Simulation summary

## glassy (Nb2O5)0.68(La2O3)0.32
r2SCAN+rVV10 results
remark: a learned potential made the glass; this method failed its lab check; its conductivities tend to be low
Allen–Feldman κ at 100 K: 0.368 W m-1 K-1
Allen–Feldman κ at 150 K: 0.490 W m-1 K-1
Allen–Feldman κ at 200 K: 0.576 W m-1 K-1
Allen–Feldman κ at 250 K: 0.639 W m-1 K-1
Allen–Feldman κ at 400 K: 0.744 W m-1 K-1
Allen–Feldman κ at 500 K: 0.778 W m-1 K-1

## Sn2P2O7 (space group P-1)
r2SCAN results
band gap E_g neglecting spin-orbit coupling (r2SCAN): 3.10 eV

## α-titanium, -0.5% uniaxial strain along [11-20]
MACE-MPA-0 (machine-learned potential) results
wavenumber of the lowest-lying optical phonon at the Brillouin zone centre (negative if imaginary): 110.3 1/cm

## O6Ti2Zr (space group Cm, No. 8), p-type carriers
r2SCAN with spin–orbit coupling results
Seebeck coefficient at 600 K and a carrier concentration of 1e+18 cm⁻³: 846 uV/K
Seebeck coefficient at 600 K and a carrier concentration of 1e+19 cm⁻³: 648 uV/K
Seebeck coefficient at 600 K and a carrier concentration of 1e+20 cm⁻³: 450 uV/K
Seebeck coefficient at 600 K and a carrier concentration of 1e+21 cm⁻³: 252 uV/K

## delafossite YCuO2 (space group R-3m), temperature: 300
Boltzmann equation in r2SCAN results
orientation-averaged phonon thermal conductivity at 300 K from r²SCAN Boltzmann transport calculations: 20.18 W m-1 K-1
smallest eigenvalue of the κ_L tensor at 300 K (r2SCAN-BTE): 18.50 W m-1 K-1
max/min LTC anisotropy at 300 K (DFT-r2SCAN + BTE): 1.27
average phonon broadening relative to mode frequency at 300 K from the BTE with the r2SCAN functional: 1.78 %
coherence fraction κ_C/(κ_P + κ_C) at 300 K from r2SCAN BTE calculations: 0.50 %

## Cd2S2Te3Zn3 (space group Cm, No. 8)
r2SCAN results
hole conductivity effective mass (directional harmonic mean): 0.398 m0
maximum zone-centre phonon frequency ω_max of the modelled cell: 295.9 1/cm
ΔE_mix vs. Imm2 Cd5S2Te3 and Imm2 Zn5S2Te3: 4.377 meV/atom

## BaPdSi (space group P213)
r2SCAN results
imaginary part of the dielectric constant due to interband transitions at 0.5 eV: 27
imaginary part of the dielectric constant due to interband transitions at 0.75 eV: 27
imaginary part of the dielectric constant due to interband transitions at 1 eV: 25
imaginary part of the dielectric constant due to interband transitions at 1.25 eV: 23
imaginary part of the dielectric constant due to interband transitions at 1.5 eV: 15
imaginary part of the dielectric constant due to interband transitions at 2 eV: 18

## CoInZr (space group P-62m, No. 189)
r2SCAN results
ε_1 at 633 nm: 9.5
absorptive part ε_2 of the complex permittivity for 633 nm light: 27

## α-antimony tritelluride
OFR2 results
average volume per atom: 32.9 Å^3/atom
experiment: volume 31.24 Å³/atom (diffraction)

## CdPb2S6Sn3 (space group P-1, No. 2), Al on the Cd site, 1 in 4
PBEsol results
remark: doubtful
ΔE_sub: -0.48 eV

## PtSn4 (space group Ccce, No. 68)
r2SCAN results
average Pt Bader charge: -1.28 e
average Sn Bader charge: 0.32 e

## Cr2MnSe4 (space group C2/m, No. 12)
r2SCAN results
bulk elastic modulus: 62 GPa

## HfSe4Ta (space group P-3m1, No. 164), neutral Ta monovacancy, 36-atom cell, from the pure elements
mBEEF results
remark: doubtful: it includes the strain energy of another functional's geometry
defect formation energy: 3.12 eV

## AsMgPSi (space group Cc, No. 9), Si monovacancy
r2SCAN with HSE06 band edges results
remark: further charges may be stable
E(2+/+) - E_VBM: 0.65 eV
E_CBM - E(2+/+): 1.22 eV
E(+/0) - E_VBM: 0.71 eV
E_CBM - E(+/0): 1.15 eV
E(0/2-) - E_VBM: 1.75 eV
E_CBM - E(0/2-): 0.11 eV

## HfS8Sn2Ti (space group C2/m, No. 12)
optPBE-vdW results
remark: doubtful: the gap is so narrow that the bands may be crossed or inverted
computed minimum direct energy gap: 0.124 eV

## Cs2Pd2RbS4Tl (space group Cm, No. 8)
TASK results
remark: doubtful
effective mass of electrons: 1.45 m0

## HfNbZn2 (space group P4/mmm)
r2SCAN results
Nb quadrupolar coupling constant C_Q (absolute value): 41.4 MHz
frequency of the uppermost Nb NQR line: 6.90 MHz
main component V_zz of the EFG tensor at Zn: -4.15 ×10²¹ V/m²
η_Q(Zn): 0.35
Zn quadrupolar coupling constant C_Q (absolute value): 12.2 MHz
frequency of the uppermost Zn NQR line: 3.59 MHz

## InSn2Y2 (space group P4/mbm, No. 127)
HSE06 results
remark: doubtful
N(E) within ~0.2 eV of E_F: 0.514 states/eV per atom

## Cs2LiNp3O12 (space group R-3m, No. 166)
r2SCAN shifted to the HSE06 gap results
computed absorption onset energy minus bandgap: 0.50 eV
direct optical absorption onset E_onset at 10 μm⁻¹: 3.31 eV
optical absorption coefficient for vertical transitions at a wavelength of 589 nm: 0.00 per μm
theoretical maximum power conversion efficiency of a 0.5 μm thick solar cell from direct absorption: 3.3 %

## C15H11F2NO (space group P-1, No. 2)
r2SCAN results
band gap E_g neglecting spin-orbit coupling (r2SCAN): 2.49 eV

## BBaF2GaO3 (space group P63/m, No. 176), Be on the B site, in the growth that favours it most
r2SCAN with HSE06 band edges results
E_form at the VBM (q = 0): 2.42 eV
E_form at the VBM (q = -1): 4.64 eV

## Ti4GeN3 (space group P63/mmc)
r2SCAN, with the LDA for the positron results
defect-free positron lifetime τ_bulk: 129 ps

## ZrMoSe4 (space group C2/m)
optB86b-vdW results
N(E) within ~0.2 eV of E_F: 0.787 states/eV per atom
spin polarization near E_F: 16.07 %
largest local spin magnetic moment μ_spin: 0.694 μ_B

## Rb5Te2Br2 (space group Cmce)
r2SCAN+rVV10 results
average Rb Bader charge: 0.79 e
average Te Bader charge: -1.13 e
average Br Bader charge: -0.86 e